First-principles data

tetragonal HfGeO₄ (I4₁/amd) was studied in DFT-PBEsol, where its lowest optical phonon at the zone centre (negative if imaginary) equals 100.1 cm⁻¹, its mean electronic relative permittivity equals 4.308, its mean linear thermal expansion coefficient at 300 K equals 2.451 10⁻⁶/K, its mean Grüneisen parameter at 300 K equals 0.596, its heat capacity at constant pressure at 300 K equals 110.22 J/(mol K) and its entropy at 298.15 K equals 109.98 J/(mol K).
triclinic Y₃PdAg (P1̄) was studied in DFT-r2SCAN, where its energy above hull equals 91 meV/atom, its cohesive energy equals 4.28 eV/atom, its states at Fermi level equals 0.86 per eV per atom, its unenhanced Sommerfeld coefficient equals 10.15 mJ/(mol K²) and its density equals 6.28 g/cm³.
Within r2SCAN+rVV10, monoclinic Sr₃Au₄Sb₂ (C2/m) is found to have an energy above hull of 33 meV/atom, a cohesive energy of 3.85 eV/atom, a states at Fermi level of 0.23 per eV per atom, an unenhanced Sommerfeld coefficient of 4.86 mJ/(mol K²), a density of 8.95 g/cm³ and a formation energy with spin-orbit coupling of -0.885 eV/atom.
When La2O3 (P-3m1) is measured, the density is 6.48 g/cm³ (hexagonal, X-ray cell dimensions), the bulk modulus is 113 GPa (powder, high-pressure equation of state) and the heat capacity is 107.3 J/(mol K) (300.3 K). When La2O3 (Ia-3) is measured, the volume is 18.62 Å³/atom (diffraction). Within DFT-r2SCAN, hexagonal La2O3 (P-3m1) is found to have a volume at 300 K of 16.67 Å³/atom, a density at 300 K of 6.49 g/cm³, a static bulk modulus of 116 GPa, a bulk modulus at 0 K of 114 GPa, a bulk modulus at 300 K of 111 GPa and a heat capacity at constant pressure at 300 K of 111.0 J/(mol K).
Within r2SCAN+rVV10, K3AuO (Pm-3m) is found to have a vibrational entropy (50 K) of 56.5 J/(mol K), a vibrational entropy (100 K) of 112.5 J/(mol K), a vibrational entropy (200 K) of 185.0 J/(mol K), a vibrational entropy (298 K) of 231.5 J/(mol K), a vibrational entropy (600 K) of 317.0 J/(mol K) and a vibrational entropy (1000 K) of 380.0 J/(mol K).
Within DFT-r2SCAN, cubic Fe₃PtO (Pm3̄m) is found to have an energy above hull of 317 meV/atom, a cohesive energy of 4.91 eV/atom, a states at Fermi level of 0.87 per eV per atom, an unenhanced Sommerfeld coefficient of 10.20 mJ/(mol K²), a density of 10.29 g/cm³ and a formation energy with spin-orbit coupling of -0.401 eV/atom.
beta-CoGa (under 9 GPa) was studied in DFT-PBEsol, where its mean linear thermal expansion coefficient at 300 K equals 9.374 10⁻⁶/K, its mean Grüneisen parameter at 300 K equals 1.957, its heat capacity at constant pressure at 300 K equals 47.10 J/(mol K) and its entropy at 298.15 K equals 54.36 J/(mol K).
cubic VMnCoRu (F4̄3m) was studied in DFT-r2SCAN, where its energy above hull equals 52 meV/atom, its cohesive energy equals 4.95 eV/atom, its states at Fermi level equals 0.24 per eV per atom, its unenhanced Sommerfeld coefficient equals 2.32 mJ/(mol K²) and its density equals 8.65 g/cm³.
Ag2MgSnS4 (I-4) was studied in DFT-r2SCAN, where its volume at 300 K equals 24.08 Å³/atom, its density at 300 K equals 4.20 g/cm³, its static bulk modulus equals 57 GPa, its bulk modulus at 0 K equals 56 GPa, its bulk modulus at 300 K equals 55 GPa and its heat capacity at constant pressure at 300 K equals 183.2 J/(mol K).
Nb3AsN (Cmcm) was studied in DFT-r2SCAN, where its energy above hull equals 90 meV/atom, its cohesive energy equals 6.25 eV/atom, its states at Fermi level equals 0.50 per eV per atom, its unenhanced Sommerfeld coefficient equals 5.85 mJ/(mol K²) and its density equals 8.39 g/cm³.
In experiments on unstrained Fe (phase not stated), the Sommerfeld coefficient is 5 mJ/(mol K²) (1 to 20 K). hcp Fe (P63/mmc) (-1.5% biaxial strain in the (11-20) plane) was studied in PBEsol+DMFT, where its electronic heat capacity coefficient γ equals 4.035 mJ/(mol K²).
monoclinic Zr₄ZnIn (C2/m) was studied in DFT-r2SCAN, where its energy above hull equals 86 meV/atom, its cohesive energy equals 4.66 eV/atom, its states at Fermi level equals 0.73 per eV per atom, its unenhanced Sommerfeld coefficient equals 10.38 mJ/(mol K²) and its density equals 7.05 g/cm³.
Within PBEsol+DMFT, orthorhombic YNiB₂ (Amm2) is found to have an electronic heat capacity coefficient γ of 7.236 mJ/(mol K²).
tetragonal IrPtPd₄Au₂ (I4/mmm) was studied in PBEsol+DMFT, where its electronic heat capacity coefficient γ equals 15.960 mJ/(mol K²).
rhombohedral V₂PdC (R3̄m) was studied in DFT-r2SCAN, where its energy above hull equals 28 meV/atom, its cohesive energy equals 5.74 eV/atom, its states at Fermi level equals 0.68 per eV per atom, its unenhanced Sommerfeld coefficient equals 6.44 mJ/(mol K²) and its density equals 7.78 g/cm³.
Within a learned potential, harmonic, on a structure that the potential relaxed and DFT didn't, KBaGaIrO6 (F-43m) is found to have a ratio of the lowest phonon gap's upper edge to its lower (1 if there is no gap) by a learned potential of 1.08, a zero-point energy by a learned potential of 57.9 meV per atom and a vibrational entropy at 298 K by a learned potential of 215 J/(mol K).
Within r2SCAN, quasi-harmonic to first order, at constant pressure, with the electrons' part, if any, 2H-AgCoO2 (P63/mmc) is found to have a heat capacity at constant pressure at 300 K by r2SCAN of 74.4 J/(mol K).
orthorhombic La₂MoN₃ (Immm) was studied in DFT-r2SCAN, where its energy above hull equals 39 meV/atom, its cohesive energy equals 5.91 eV/atom, its states at Fermi level equals 0.45 per eV per atom, its unenhanced Sommerfeld coefficient equals 6.36 mJ/(mol K²) and its density equals 7.26 g/cm³.
monoclinic IrCl₄F₆ (P2₁/c) was studied in r2SCAN+rVV10, where its energy above hull equals 3 meV/atom, its cohesive energy equals 2.77 eV/atom, its states at Fermi level equals 0.30 per eV per atom, its unenhanced Sommerfeld coefficient equals 7.9 mJ/(mol K²), its density equals 3.73 g/cm³ and its formation energy with spin-orbit coupling equals -1.131 eV/atom.
Ba3Pd2Zn3 (Cmcm) was studied in DFT-r2SCAN, where its energy above hull equals 22 meV/atom, its cohesive energy equals 2.79 eV/atom, its states at Fermi level equals 0.56 per eV per atom, its unenhanced Sommerfeld coefficient equals 10.48 mJ/(mol K²) and its density equals 6.17 g/cm³.
Within DFT-r2SCAN, Ca2Pd3Ge (R-3m) is found to have a vibrational entropy (50 K) of 25.2 J/(mol K), a vibrational entropy (100 K) of 81.6 J/(mol K), a vibrational entropy (200 K) of 168.0 J/(mol K), a vibrational entropy (298 K) of 224.4 J/(mol K), a vibrational entropy (600 K) of 326.4 J/(mol K) and a vibrational entropy (1000 K) of 402.6 J/(mol K).
Within r2SCAN+rVV10, rhombohedral CdIn₄As₄S (R3m) is found to have an isochoric heat capacity (50 K) of 92 J/(mol K), an isochoric heat capacity (100 K) of 167 J/(mol K), an isochoric heat capacity (200 K) of 222 J/(mol K), an isochoric heat capacity (298 K) of 236 J/(mol K), an isochoric heat capacity (600 K) of 246 J/(mol K) and an isochoric heat capacity (1000 K) of 248 J/(mol K).
orthorhombic FeZn₂ (Cmcm) was studied in PBEsol+DMFT, where its electronic heat capacity coefficient γ equals 53.55 mJ/(mol K²).
BaAuIn2Si (I4mm) was studied in DFT-r2SCAN, where its energy above hull equals 20 meV/atom, its cohesive energy equals 3.53 eV/atom, its states at Fermi level equals 0.31 per eV per atom, its unenhanced Sommerfeld coefficient equals 3.60 mJ/(mol K²), its density equals 7.79 g/cm³ and its formation energy with spin-orbit coupling equals -0.554 eV/atom.
hexagonal Ti₂Mn₃Si (P6₃/mmc) was studied in PBEsol+DMFT, where its electronic heat capacity coefficient γ equals 20.334 mJ/(mol K²).
Within DFT-r2SCAN, ScIr2Ga7 (I4/mmm) is found to have an energy above hull of 49 meV/atom, a cohesive energy of 4.32 eV/atom, a states at Fermi level of 0.44 per eV per atom, an unenhanced Sommerfeld coefficient of 10.4 mJ/(mol K²), a density of 8.94 g/cm³ and a formation energy with spin-orbit coupling of -0.498 eV/atom.
orthorhombic TaWNb₂P₄ (Fmm2) was studied in PBEsol+DMFT, where its electronic heat capacity coefficient γ equals 7.040 mJ/(mol K²).
Within DFT-PBEsol, cubic TaSn (P2₁3) is found to have a lowest optical phonon at the zone centre (negative if imaginary) of 72.89 cm⁻¹, a mean linear thermal expansion coefficient at 300 K of 8.366 10⁻⁶/K, a mean Grüneisen parameter at 300 K of 1.929, a heat capacity at constant pressure at 300 K of 49.22 J/(mol K) and an entropy at 298.15 K of 77.00 J/(mol K).
tetragonal SrZn₂Ga₆ (P4/mmm) was studied in DFT-r2SCAN, where its energy above hull equals 125 meV/atom, its cohesive energy equals 2.57 eV/atom, its states at Fermi level equals 0.30 per eV per atom, its unenhanced Sommerfeld coefficient equals 6.48 mJ/(mol K²) and its density equals 6.02 g/cm³.
tetragonal ZrVGe (I4/mmm) was studied in PBEsol+DMFT, where its electronic heat capacity coefficient γ equals 5.082 mJ/(mol K²).
Within DFT-r2SCAN, Cu12Au3Ga (P4/mmm) is found to have an energy above hull of 6 meV/atom, a cohesive energy of 3.79 eV/atom, a states at Fermi level of 0.29 per eV per atom, an unenhanced Sommerfeld coefficient of 11.0 mJ/(mol K²), a density of 11.52 g/cm³ and a formation energy with spin-orbit coupling of -0.060 eV/atom.
Within PBEsol+DMFT, tetragonal PdPtSi (P4/nmm) is found to have an electronic heat capacity coefficient γ of 1.173 mJ/(mol K²).